Calculated properties

Rb₂S₂ (P6̄2m), at T = 300 K / r2SCAN+rVV10 / median heat-carrier MFP 18 nm / median phonon group velocity (heat-carrying modes) 1.7 km s⁻¹ / median heat-carrier lifetime 9.5 ps
MnGe (C2/m) / DFT-r2SCAN / modulus of elasticity in shear 47.7 GPa / elastic modulus (E) 117 GPa / Poisson's coefficient ν 0.23 / mass density 6.54 g/cm³ / bulk modulus (K) 70.4 GPa / universal anisotropic index 0.80; vs measured: MnGe (cubic B20, P213): bulk modulus = 106 GPa (powder, neutron diffraction under pressure)